| crystal | symmetry | system | theory | result | lab value |
|---|---|---|---|---|---|
| Y16Mg3Ir4Al | R3m | - | DFT (r2SCAN) | E above hull 0.0 meV/atom; cohesive energy (E_coh) 4.78 eV atom⁻¹; DOS at the Fermi level 0.84 per eV per atom; Sommerfeld constant without mass enhancement 47.3 mJ/(mol K²); ρ 5.88 g/cm^3; formation energy per atom including spin-orbit coupling -0.473 eV atom⁻¹ | - |
| NiIr2Pt | P4mm | - | DFT (r2SCAN) | E above hull 64 meV/atom; cohesive energy (E_coh) 6.15 eV atom⁻¹; DOS at the Fermi level 0.93 per eV per atom; Sommerfeld constant without mass enhancement 8.72 mJ/(mol K²); ρ 19.45 g/cm^3; formation energy per atom including spin-orbit coupling 0.002 eV atom⁻¹ | - |
| (0 0 1)-oriented tetragonal Ti6CN2 surface | P4_2/mnm, No. 136 | d_slab = 4.6 Å | PBEsol+DMFT | coefficient of the T-linear term in the electronic heat capacity 29.988 mJ/(mol K²) | - |
| orthorhombic SrCa2Zn | Pnma, No. 62 | - | DFT (r2SCAN) | E above hull 23 meV/atom; cohesive energy (E_coh) 1.97 eV atom⁻¹; DOS at the Fermi level 0.82 per eV per atom; Sommerfeld constant without mass enhancement 7.76 mJ/(mol K²); ρ 2.60 g/cm^3 | - |
| (1 0 1)-oriented tetragonal CoPd2Al3 surface | P4/mmm, No. 123 | d_slab = 11.1 Å | PBEsol+DMFT | coefficient of the T-linear term in the electronic heat capacity 8.232 mJ/(mol K²) | - |
| ZrB3 | P-3m1 | - | PET-MAD, harmonic, at constant volume, on a structure that the potential relaxed and DFT didn't | harmonic phonon heat capacity at 298 K calculated with a machine-learned potential 61.6 J/(mol K) | - |
| cubic Na3Li3Fe2F12 | Ia-3d, No. 230 | - | r2SCAN+U | CV at 50 K 72 J/(mol K); CV at 100 K 198 J/(mol K); CV at 200 K 346 J/(mol K); CV at 298 K 414 J/(mol K); CV at 600 K 474 J/(mol K); CV at 1000 K 490 J/(mol K) | - |
| orthorhombic Sr2Ir3Al9 | Cmcm, No. 63 | - | DFT (r2SCAN) | E above hull 0.0 meV/atom; cohesive energy (E_coh) 4.83 eV atom⁻¹; DOS at the Fermi level 0.28 per eV per atom; Sommerfeld constant without mass enhancement 9.4 mJ/(mol K²); ρ 6.67 g/cm^3; formation energy per atom including spin-orbit coupling -0.732 eV atom⁻¹ | - |
| Tb3Cu3Sb4 | I-43d | - | DFT (r2SCAN) | CV at 50 K 103 J/(mol K); CV at 100 K 190 J/(mol K); CV at 200 K 232 J/(mol K); CV at 298 K 241 J/(mol K); CV at 600 K 247 J/(mol K); CV at 1000 K 249 J/(mol K) | - |
| Ir2InGa2 | P4/mbm | - | DFT (r2SCAN) | E above hull 99 meV/atom; cohesive energy (E_coh) 4.80 eV atom⁻¹; DOS at the Fermi level 0.25 per eV per atom; Sommerfeld constant without mass enhancement 2.95 mJ/(mol K²); ρ 13.32 g/cm^3; formation energy per atom including spin-orbit coupling -0.311 eV atom⁻¹ | - |
| tetragonal LiCuGa2Te4 | I-4, No. 82 | - | r2SCAN+rVV10, harmonic | maximum phonon frequency (r2SCAN) 367 1/cm; r2SCAN phonon entropy Sph(298 K) 308.0 J/(mol K); frequency of the leading phonon instability in r²SCAN (negative, 0 if no mode is unstable) 0 1/cm; single-axis r.m.s. atomic displacement √⟨u²⟩ of Te at T = 0 K (r2SCAN meta-GGA) 0.0409 Å; r2SCAN Te-projected mean phonon frequency ⟨ω⟩ 110 1/cm; ⟨F⟩_Te (r²SCAN) 119 N/m | - |
| monoclinic AuZn5 | Cm, No. 8 | - | DFT (r2SCAN) | E above hull 31 meV/atom; cohesive energy (E_coh) 1.89 eV atom⁻¹; DOS at the Fermi level 0.18 per eV per atom; Sommerfeld constant without mass enhancement 2.58 mJ/(mol K²); ρ 9.87 g/cm^3; formation energy per atom including spin-orbit coupling -0.095 eV atom⁻¹ | - |
| tetragonal CuZnMnSnSe4 | I-4, No. 82 | - | r2SCAN+rVV10 | CV at 50 K 80.8 J/(mol K); CV at 100 K 143.2 J/(mol K); CV at 200 K 181.6 J/(mol K); CV at 298 K 191.2 J/(mol K); CV at 600 K 197.6 J/(mol K); CV at 1000 K 198.4 J/(mol K) | - |
| hexagonal Pd2Ge | - | - | DFT (r2SCAN) | CV at 50 K 28.5 J/(mol K); CV at 100 K 53.4 J/(mol K); CV at 200 K 68.1 J/(mol K); CV at 298 K 71.7 J/(mol K); CV at 600 K 74.1 J/(mol K); CV at 1000 K 74.4 J/(mol K) | - |
| monoclinic YPd4Sn3 | Pm, No. 6 | - | DFT (r2SCAN) | E above hull 66 meV/atom; cohesive energy (E_coh) 4.45 eV atom⁻¹; DOS at the Fermi level 0.37 per eV per atom; Sommerfeld constant without mass enhancement 7.04 mJ/(mol K²); ρ 9.32 g/cm^3; formation energy per atom including spin-orbit coupling -0.653 eV atom⁻¹ | - |
| monoclinic GePO3F | P2_1/c, No. 14 | - | r2SCAN+rVV10 | CV at 50 K 23.4 J/(mol K); CV at 100 K 49.2 J/(mol K); CV at 200 K 82.8 J/(mol K); CV at 298 K 102.6 J/(mol K); CV at 600 K 130.8 J/(mol K); CV at 1000 K 142.2 J/(mol K) | - |
| cubic SrMgAg4 | F-43m, No. 216 | - | DFT (r2SCAN) | E above hull 56 meV/atom; cohesive energy (E_coh) 2.67 eV atom⁻¹; DOS at the Fermi level 0.57 per eV per atom; Sommerfeld constant without mass enhancement 8.04 mJ/(mol K²); ρ 6.97 g/cm^3 | - |
| orthorhombic ErFeC2 | Amm2, No. 38 | - | DFT (r2SCAN) | E above hull 29 meV/atom; DOS at the Fermi level 0.40 per eV per atom; Sommerfeld constant without mass enhancement 3.76 mJ/(mol K²); ρ 8.59 g/cm^3; total magnetization excluding 4f moments 0.00 μB per formula unit | - |
| hexagonal TiZr8 | P6/mmm, No. 191 | - | PBEsol+DMFT | coefficient of the T-linear term in the electronic heat capacity 19.827 mJ/(mol K²) | - |
| tetragonal MoPd9Au2 | P4/mmm, No. 123 | - | DFT (r2SCAN) | E above hull 25 meV/atom; cohesive energy (E_coh) 4.19 eV atom⁻¹; DOS at the Fermi level 0.94 per eV per atom; Sommerfeld constant without mass enhancement 26.6 mJ/(mol K²); ρ 13.06 g/cm^3; formation energy per atom including spin-orbit coupling -0.077 eV atom⁻¹ | - |
| Sn5PTe4 | Imm2 | - | r2SCAN+rVV10 | E above hull 59 meV/atom; cohesive energy (E_coh) 3.27 eV atom⁻¹; DOS at the Fermi level 0.37 per eV per atom; Sommerfeld constant without mass enhancement 8.6 mJ/(mol K²); ρ 6.30 g/cm^3; formation energy per atom including spin-orbit coupling -0.171 eV atom⁻¹ | - |
| tetragonal MgNbAu2 | P4/mmm, No. 123 | - | DFT (r2SCAN) | E above hull 77 meV/atom; cohesive energy (E_coh) 4.07 eV atom⁻¹; DOS at the Fermi level 0.66 per eV per atom; Sommerfeld constant without mass enhancement 6.24 mJ/(mol K²); ρ 12.21 g/cm^3; formation energy per atom including spin-orbit coupling -0.351 eV atom⁻¹ | - |
| MoB-type WB | - | - | DFT (r2SCAN) | average atomic volume at room temperature 10.42 Å³ per atom; density at room temperature 15.51 g/cm^3; static bulk modulus 360 GPa; inverse compressibility at 0 K 354 GPa; inverse compressibility at room temperature 350 GPa; Cp(300 K) 38.2 J/(mol K) | volume 10.27 Å³/atom (diffraction), density 16 g/cm³ (tetragonal, X-ray density), bulk modulus 381 GPa (powder, radial X-ray diffraction in a diamond anvil cell to 36 GPa), heat capacity 33.52 J/(mol K) (298.16 K) |
| hexagonal Co2Au2GaSb | P-6m2, No. 187 | - | PBEsol+DMFT | coefficient of the T-linear term in the electronic heat capacity 20.784 mJ/(mol K²) | - |